Computed values

At the r²SCAN level, Co2La2O3Se2 (I4/mmm) shows a computed band gap E_g of 0.30 eV. As measured, it has an optical gap of 1.4 eV (powder, absorption onset).

According to HSE, SnHgTl2Se4 (I-42m) has a computed band gap E_g of 1.13 eV. In experiments on SnHgTl2Se4 (I-42m), the band gap is 1.26 eV.

At the vdW-DF-cx level, NbTaNaSe4 (P3m1) shows a computed band gap E_g of 0.00 eV.

At the HSE level, VSr2SeS4 (P-1) shows a computed band gap E_g of 1.98 eV.

According to an optimally tuned hybrid with spin-orbit coupling, RbPF6 (Pa-3) has a computed band gap E_g of 14.58 eV.

At the HSE06+D3 level, MnAg2Cl4 (Cmmm) shows a computed band gap E_g of 3.00 eV.

According to HSE06 with spin-orbit coupling, Ag2BrCl (P4mm) has a computed band gap E_g of 2.35 eV.

At the HSE level, AuCsClF (C2/m) shows a computed band gap E_g of 4.55 eV.

At the GW (G0W0@PBE) level, B1 sodium chloride (under 6 GPa pressure) shows a computed band gap E_g of 8.78 eV. Measurements on NaCl (NaCl type, Fm-3m) at ambient pressure find a band gap of 8.5 eV.

At the DFT-LDA level, TaSSe (C2) shows a computed band gap E_g of 0.00 eV. In experiments on TaSSe (phase not stated), the band gap is 0 eV (a metal, no gap).

According to HSE, AlTl2F5 (P4/mmm) has a computed band gap E_g of 4.83 eV.

According to GGA-PBEsol, Au2Sc (I4/mmm) has a computed band gap E_g of 0.00 eV.

According to HSE, Cu2P2SeS (Cc) has a computed band gap E_g of 1.57 eV.

According to GGA-PBE, a sheet of YCl has a computed band gap E_g of 0.00 eV.

At the HSE level, palladium sulfate (PdSO4) (C2/c) shows a computed band gap E_g of 3.16 eV.

At the HSE level, AlLiSiS4 (I-4) shows a computed band gap E_g of 4.52 eV.